Os's electron affinity is 1.08 eV.

What is the electron affinity of Mn? It is zero or negative, since the atom doesn't bind an extra electron.

Te has an electron affinity of 1.97 eV.

Th's electron affinity is 0.61 eV.

The electron affinity of the Rh atom is 1.14 eV.

In the gas phase, Ba has an electron affinity of 0.14 eV as a free atom.